DFT results

In experiments on Ga2Yb (P63/mmc), the volume is 20.60 Å³/atom (293 K, diffraction).
Task: estimate the r2SCAN result for Ga2Yb (P6/mmm).
Answer: volume 20.4 A^3/atom

Task: estimate the r²SCAN+rVV10 result for Ga2Se6Sr3 (C2/c).
Answer: magnetic moment 0.00 μ_B/atom

Q: What does r²SCAN+rVV10 give for BaGaSn (P3m1)?
A: The solar-weighted absorptance of a planar surface is 57 % and the plasmonic quality factor −ε1/ε2 at 800 nm is 0.00.

Task: estimate the r2SCAN result for Ra2Sc2O5 (P4/mmm).
Answer: calculated minimum vertical gap between the valence and conduction bands 1.77 eV